{"formula": "Mg3MnSe4", "sg": "P-4m2", "xc": "r2SCAN+rVV10", "formation energy [eV per atom]": -1.3}
{"formula": "PtGa2MoO6", "sg": "Cmmm", "xc": "DFT (r2SCAN)", "net magnetic moment [μB per atom]": 0.0}
{"formula": "CrB-type nickel monoboride", "xc": "DFT (PBEsol)", "resistivity at 300 K [μΩ cm]": 10, "measured": "resistivity = 50 μΩ cm (295 K)"}
{"formula": "Cu₂As₂Te₃I₂", "sg": "#164", "xc": "r2SCAN+rVV10", "formation energy [eV per atom]": -0.1}
{"formula": "potassium hexafluororuthenate(V) (KRuF₆)", "sg": "#166", "xc": "HSE06@PBE", "largest spin moment on one atom [μB]": 2.111}
{"formula": "CrBr3", "sg": "R-3", "case": "sheet, 1 layer", "xc": "DFT (LDA)", "cleavage energy [J/m²]": 0.1}
{"formula": "CaNiZn₂", "sg": "#63", "xc": "DFT (r2SCAN)", "density [g/cm³]": 5.31, "energy above competing phases [meV/atom]": 23, "cohesive energy [eV/atom]": 2.69, "states at Fermi level [per eV per atom]": 0.54}
{"formula": "LuAuGe", "sg": "P63mc", "xc": "DFT (PBEsol)", "Drude plasma energy (mean over directions) [eV]": 1.699, "Drude plasma energy (in the basal plane) [eV]": 1.877, "Drude plasma energy (along c) [eV]": 1.270, "resistivity times mean free path, ρλ (mean over directions) [10⁻¹⁶ Ω m²]": 81.63, "resistivity times mean free path, ρλ (in the basal plane) [10⁻¹⁶ Ω m²]": 69.25, "resistivity times mean free path, ρλ (along c) [10⁻¹⁶ Ω m²]": 127.0}